L11 PtCu in R3̄m by r2SCAN => S_vib(50 K) 7.8 J/(mol K), S_vib(100 K) 26.4 J/(mol K), S_vib(200 K) 55.0 J/(mol K), S_vib(298 K) 73.6 J/(mol K), S_vib(600 K) 107.8 J/(mol K), S_vib(1000 K) 133.0 J/(mol K)
Ca3MoO6 in P21/c by r2SCAN, harmonic, at constant volume => r²SCAN-calculated harmonic lattice heat capacity Cv at 298 K 197 J/(mol K)
CdBeSe₂ in Pna2₁ by r2SCAN => S_vib(50 K) 18.0 J/(mol K), S_vib(100 K) 47.6 J/(mol K), S_vib(200 K) 94.8 J/(mol K), S_vib(298 K) 128.8 J/(mol K), S_vib(600 K) 194.0 J/(mol K), S_vib(1000 K) 244.0 J/(mol K)
HfPt₂Ga₂ in Pmmn by r2SCAN => ΔE_hull 90 meV per atom, cohesion energy 5.52 eV atom⁻¹, Fermi-level density of states 0.42 per eV per atom, Sommerfeld parameter γ from the bare DOS at EF 4.90 mJ/(mol K²), ρ 13.17 g/cm3, energy of formation including the spin-orbit interaction -0.829 eV atom⁻¹
Sr₂NiO₃Cl(100) slab in P4/nmm, 9.5 Å thick film by PBEsol+DMFT => Sommerfeld coefficient γ 15.498 mJ/(mol K²)
Y₂CoGe₃ in Pmm2 by r2SCAN => ΔE_hull 86 meV per atom, cohesion energy 4.75 eV atom⁻¹, Fermi-level density of states 0.34 per eV per atom, Sommerfeld parameter γ from the bare DOS at EF 4.86 mJ/(mol K²), ρ 6.35 g/cm3
URhSi in Pnma by r2SCAN => ΔE_hull 15 meV per atom, cohesion energy 5.99 eV atom⁻¹, Fermi-level density of states 0.94 per eV per atom, Sommerfeld parameter γ from the bare DOS at EF 6.63 mJ/(mol K²), ρ 11.31 g/cm3, energy of formation including the spin-orbit interaction -0.811 eV atom⁻¹; vs measured: Sommerfeld coefficient = 177 mJ/(mol K²) (extrapolated from below the Curie temperature, from the heat capacity, on a slightly silicon-poor single crystal)
Ba₂Ag in C2/m by r2SCAN => ΔE_hull 3 meV per atom, cohesion energy 2.49 eV atom⁻¹, Fermi-level density of states 0.97 per eV per atom, Sommerfeld parameter γ from the bare DOS at EF 6.87 mJ/(mol K²), ρ 4.57 g/cm3
MgHfPd₂ in Cmmm by PBEsol+DMFT => Sommerfeld coefficient γ 5.400 mJ/(mol K²)
W₂Ru₅Ir in I4/mmm by r2SCAN => ΔE_hull 50 meV per atom, cohesion energy 6.91 eV atom⁻¹, Fermi-level density of states 0.71 per eV per atom, Sommerfeld parameter γ from the bare DOS at EF 13.36 mJ/(mol K²), ρ 15.65 g/cm3, energy of formation including the spin-orbit interaction -0.091 eV atom⁻¹
Ti₂ZrVGe₂ in P4̄m2, (001) in-plane biaxial strain of -1% by PBEsol+DMFT => Sommerfeld coefficient γ 18.084 mJ/(mol K²)
MoFe₂B in Cmcm by r2SCAN => ΔE_hull 93 meV per atom, cohesion energy 5.48 eV atom⁻¹, Fermi-level density of states 0.50 per eV per atom, Sommerfeld parameter γ from the bare DOS at EF 4.72 mJ/(mol K²), ρ 8.48 g/cm3
Ag2Ni2AsO6 in C2/m by r2SCAN => ΔE_hull 35 meV per atom, cohesion energy 4.14 eV atom⁻¹, Fermi-level density of states 0.35 per eV per atom, Sommerfeld parameter γ from the bare DOS at EF 9.2 mJ/(mol K²), ρ 6.22 g/cm3
La₂PdAl₄Ge₂ in I4/mmm by r2SCAN => ΔE_hull 36 meV per atom, cohesion energy 4.52 eV atom⁻¹, Fermi-level density of states 0.46 per eV per atom, Sommerfeld parameter γ from the bare DOS at EF 9.72 mJ/(mol K²), ρ 5.59 g/cm3
a-La₀.₇₃Y₀.₁₈Al₀.₀₉O₁.₅ by r2SCAN+rVV10 (remark: a learned potential made the glass) => vibrational entropy at 300 K 3.04 k_B per atom, vibrational zero-point energy 52.5 meV per atom
a-Al₀.₅₃B₀.₂₆Na₀.₁₂Si₀.₀₉O₁.₄₂₅ by r2SCAN+rVV10 (remark: a learned potential made the glass) => vibrational entropy at 300 K 1.76 k_B per atom, vibrational zero-point energy 99.9 meV per atom
Ba₂WTiO₆ in Fm3̄m by PBEsol+DMFT => Sommerfeld coefficient γ 9.27 mJ/(mol K²)
Mg6Rh2Pt in P-3m1, +2% biaxial strain in the (0001) plane by PBEsol+DMFT => Sommerfeld coefficient γ 6.075 mJ/(mol K²)
Ca₄PtO₆ in R3̄c by r2SCAN, harmonic => ratio of upper to lower edge energy of the lowest-energy phonon gap with the r2SCAN meta-GGA (taken as 1 if gapless) 1.07, zero-point energy (r2SCAN) 58.7 meV per atom, r2SCAN phonon entropy Sph(298 K) 228 J/(mol K)
Ta₂MoFe in Fm3̄m by PBEsol+DMFT => Sommerfeld coefficient γ 4.668 mJ/(mol K²)
La₅ZnIn₄ in P4/mmm by r2SCAN => ΔE_hull 18 meV per atom, cohesion energy 3.65 eV atom⁻¹, Fermi-level density of states 0.61 per eV per atom, Sommerfeld parameter γ from the bare DOS at EF 14.3 mJ/(mol K²), ρ 6.73 g/cm3
Ti2Nb2N3 in I4/mmm by PBEsol+DMFT => Sommerfeld coefficient γ 8.736 mJ/(mol K²)
Co7Ag in P-6m2, -1.2% uniaxial strain along [11-20] by PBEsol+DMFT => Sommerfeld coefficient γ 170.80 mJ/(mol K²)
ZrPt₄Ga₆ in P6̄m2 by r2SCAN, harmonic, at constant volume => r²SCAN-calculated harmonic lattice heat capacity Cv at 298 K 263 J/(mol K)
BaPH in R3m by r2SCAN => isochoric molar heat capacity at 50 K 22.8 J/(mol K), isochoric molar heat capacity at 100 K 39.3 J/(mol K), isochoric molar heat capacity at 200 K 52.8 J/(mol K), isochoric molar heat capacity at 298 K 58.8 J/(mol K), isochoric molar heat capacity at 600 K 65.4 J/(mol K), isochoric molar heat capacity at 1000 K 69.6 J/(mol K)
Cu₂InGaSe₄ in I4̄2m by r2SCAN => S_vib(50 K) 44.0 J/(mol K), S_vib(100 K) 116.8 J/(mol K), S_vib(200 K) 228.8 J/(mol K), S_vib(298 K) 303.2 J/(mol K), S_vib(600 K) 439.2 J/(mol K), S_vib(1000 K) 540.0 J/(mol K)
Cs₅AuBr₄ in I4/mmm by r2SCAN+rVV10 => S_vib(50 K) 174 J/(mol K), S_vib(100 K) 325 J/(mol K), S_vib(200 K) 492 J/(mol K), S_vib(298 K) 590 J/(mol K), S_vib(600 K) 764 J/(mol K), S_vib(1000 K) 891 J/(mol K)
MnPt₂Zn in Pmmm by r2SCAN => ΔE_hull 0.0 meV per atom, cohesion energy 4.71 eV atom⁻¹, Fermi-level density of states 0.24 per eV per atom, Sommerfeld parameter γ from the bare DOS at EF 2.28 mJ/(mol K²), ρ 14.67 g/cm3, energy of formation including the spin-orbit interaction -0.670 eV atom⁻¹
Ba₂Pd₂Zn in R3̄m by r2SCAN+rVV10 => ΔE_hull 55 meV per atom, cohesion energy 3.49 eV atom⁻¹, Fermi-level density of states 0.65 per eV per atom, Sommerfeld parameter γ from the bare DOS at EF 7.60 mJ/(mol K²), ρ 5.59 g/cm3
Ir₁₂CoNi₂ in I4/m by PBEsol+DMFT => Sommerfeld coefficient γ 58.71 mJ/(mol K²)
a-Ge₀.₁Te₀.₈₃S₀.₀₇ by r2SCAN+rVV10 (remark: a learned potential made the glass) => vibrational entropy at 300 K 5.89 k_B per atom, vibrational zero-point energy 19.5 meV per atom
NiPdP in P4/nmm by r2SCAN => ΔE_hull 32 meV per atom, cohesion energy 4.53 eV atom⁻¹, Fermi-level density of states 0.61 per eV per atom, Sommerfeld parameter γ from the bare DOS at EF 4.35 mJ/(mol K²), ρ 8.46 g/cm3